jeppeite (potassium hexatitanate) by DFT-r2SCAN → V/N 12.8 Å^3/atom; vs expt.: volume 12.73 Å³/atom (diffraction)
RbBa2PuI8 (P2/m) by r2SCAN+U → V/N 52.8 Å^3/atom